Computed values

* Ho1 Si1 Ti1 (P4/nmm): DFT (r2SCAN) average on-site harmonic force constant for holmium 111 N/m, average on-site harmonic force constant for titanium 136 N/m, average on-site harmonic force constant for silicon 124 N/m
* Mo4CoP (I422): PBEsol+DMFT highest long-lived on-site d-electron moment in the paramagnetic (PM) phase 0.173 μ_B, maximum equal-time d-shell moment 1.772 μ_B, quasiparticle mass enhancement 1/Z 1.196
* Rb2SrCuCl5 (Cmc21): r2SCAN+rVV10 ΔEf -2.12 eV/atom
* Ge1 K3 Se3 (C2/m): r2SCAN+rVV10 Vzz(Ge) -4.12 ×10²¹ V/m², Ge quadrupolar asymmetry parameter ηQ 0.06, magnitude of CQ(Ge) 19.5 MHz, Ge NQR frequency ν_NQR (highest line) 3.25 MHz
* Ag1 Al1 Y1 Zn1 (F-43m): DFT (r2SCAN) DOS at the Fermi level 0.26 per eV per atom
* Ni2 P1 Pd1 (Cmcm): DFT (r2SCAN) bulk elastic modulus 202 GPa
* Al1 In1 P2 Se8 (P222): r2SCAN and r2SCAN+rVV10 (remark: signs depend on the cell's orientation) electronic part of the linear electro-optic coefficient r41 -1.69 pm/V, electronic part of the linear electro-optic coefficient r52 -1.68 pm/V, electronic part of the linear electro-optic coefficient r63 -1.60 pm/V
* ordered In0.25Al0.75P (P-43m), electrons in the conduction band: HSE06 + SOC peak thermoelectric power factor per relaxation time at 300 K 9.8 ×10¹⁰ W/(m K² s), peak thermoelectric power factor per relaxation time at 600 K 29 ×10¹⁰ W/(m K² s), peak thermoelectric power factor per relaxation time at 900 K 60 ×10¹⁰ W/(m K² s)
* Al2 Se4 Zn1 (R-3m), +3% isotropic strain within the (0001) plane: MACE-MPA-0+D3(BJ) (machine-learned potential) V/N 24.3 Å^3/atom [expt.: unstrained Al2 Se4 Zn1 (I-4): volume = 23.58 Å³/atom (diffraction)]
* Ag1 Ca1 Sn2 (P4/mmm): DFT (r2SCAN) optical dielectric constant (real part, 633 nm) -15, ε″(633 nm) 16
* ordered Mg3In0.8Ga0.2 (P4/mmm): DFT (r2SCAN) interband part of Im ε(ω) at a photon energy of 3 eV 6.5, interband part of Im ε(ω) at a photon energy of 5 eV 1.1
* C1 N1 Os4 Tc4 (R-3m): DFT (r2SCAN) crystallographic density Dx 15.91 g/cc, ΔE vs. competing phases 99 meV per atom, E_coh per atom 7.01 eV/atom, N(EF) 0.38 per eV per atom
* Hf4 Mo3 (R-3m): SCAN+rVV10 electronic density of states near the Fermi level (within about 0.2 eV) 1.196 states/eV per atom
* Hf1 Nb3 O6 (R-3): DFT (r2SCAN) n-type DOS effective mass 11 m_0, effective density of states in the conduction band at 300 K 8.7e+20 per cm³, energy difference between the first and second conduction bands 0.78 eV, effective hole mass 2.8 m_0, mdh* 3.0 m_0, 300 K effective density of valence-band states NV 1.3e+20 per cm³
* Bi2 Mn1 O6 Pd1 (R3): r2SCAN+U ΔEf -1.29 eV/atom
* F7 I1 Xe1 (I4/m): r2SCAN+rVV10 rigidity modulus 9.8 GPa, Young's modulus 24.9 GPa, Poisson ratio (ν) 0.27, crystallographic density Dx 4.38 g/cc, hydrostatic bulk modulus 17.7 GPa, universal anisotropy 1.0 [expt.: density = 4.05 g/cm³ (single crystal, X-ray density, X-ray diffraction)]
* C14H16CuN2O6 (P21/c): r2SCAN+rVV10 Weiss constant θ -0.47 K
* Nb2Rh2InSb (I-42d): HSE06 + SOC ratio of a-axis electrical conductivity to relaxation time at 600 K without doping 0.0020 ×10¹⁸ per Ω m s, ratio of a-axis electrical conductivity to relaxation time at 900 K without doping 0.056 ×10¹⁸ per Ω m s, intrinsic σ/τ along c at 600 K 0.00091 ×10¹⁸ per Ω m s, intrinsic σ/τ along c at 900 K 0.025 ×10¹⁸ per Ω m s
* ordered Ta3Ga0.5Al0.5 (R-3): DFT (r2SCAN) electron occupation of the 5d subshell per tantalum atom 4.0, Ta 5d-band center vs. EF (occupied states) -2.01 eV, electron occupation of the 4s subshell per gallium atom 1.1, Ga 4s-band center vs. EF (occupied states) -7.33 eV, electron occupation of the 4p subshell per gallium atom 2.5, Ga 4p-band center vs. EF (occupied states) -3.02 eV
* columbite-type NiV2O6 (Pbcn): r2SCAN+U 300 K effective density of valence-band states NV 2.7e+20 per cm³, valence-band separation Ev1 − Ev2 within the VBM spin channel 0.00 eV, absolute energy difference between the majority- and minority-spin VBMs 0.12 eV
* Cs1 Rh1 S2 (R-3m): DFT (PBEsol) (remark: doubtful) direction-averaged optical dielectric constant 11.15, directionally averaged long-wavelength refractive index 3.340
* La3MgAlS7 (P63), Si on Al's site, in the growth that favours it most: r2SCAN with HSE06 band edges charge-state +1 formation energy (EF at the VB maximum) -1.80 eV, charge-state -1 formation energy (EF at the VB maximum) 4.50 eV, charge-state -2 formation energy (EF at the VB maximum) 7.97 eV, charge-state -3 formation energy (EF at the VB maximum) 11.57 eV
* Al2 Ge1 Se1 (I-42d), Se-on-Ge antisite, at the chemical potential limit most favorable to the defect: r2SCAN with HSE06 band edges (remark: further charges may be stable) charge-state +2 formation energy (EF at the VB maximum) -0.74 eV, charge-state 0 formation energy (EF at the VB maximum) 1.79 eV
* rhombohedral B4C (R-3m), B vacancy, site 18h at 0.17 0.83 0.14, in the growth that favours it most: r2SCAN with HSE06 band edges defect formation energy at mid-gap 4.41 eV
* O3 Si1 Zn1 (Pmma): RPA@r2SCAN ΔEf -2.44 eV/atom [expt.: O3 Si1 Zn1 (phase not stated): formation enthalpy = -1260 kJ/mol (298 K)]
* Ba1 Fe1 O3 (Pm-3m): DFT (PBEsol) bulk elastic modulus 161 GPa [expt.: bulk modulus = 120 GPa (powder X-ray diffraction in a diamond-anvil cell to 50 GPa)]
* trigonal Mg(OH)2(0001)/cubic Al(111) junction: r2SCAN+rVV10 (remark: an idealized interface; this method failed its lab check) reciprocal of the relaxed-ion interface capacitance per unit area 4.5 m²/F, interface contribution to EOT (relaxed ions) 1.6 Å
* B4 Bi2 Cu5 O14 (P-1): r2SCAN and HSE06 optical dielectric constant 3.74, ionic contribution to the dielectric constant 6.22, refractive index n 1.93, Δn 0.176, optical reflectivity at photon energies below Eg 0.101, optical polarizability 34.0 Å³ per formula unit
* Cu2 Hf4 In5 (P2/m): DFT (r2SCAN) magnetic moment per atom 0.07 Bohr magnetons per atom
* C12H17OP (P2_1): r2SCAN+rVV10 energy above hull (E_hull) 91 meV per atom, E_coh per atom 4.66 eV/atom, crystallographic density Dx 1.30 g/cc
* Ag2 K1 O4 Rb1 (Amm2): DFT (r2SCAN) conduction-band effective mass 1.30 m_0
* C18H16N14O2Zn (P-1): r2SCAN+rVV10 stiffness coefficient c44 30.3 GPa, stiffness coefficient c55 9.0 GPa, stiffness coefficient c66 8.5 GPa, stiffness coefficient c14 4.3 GPa, stiffness coefficient c15 0.8 GPa, stiffness coefficient c16 -1.3 GPa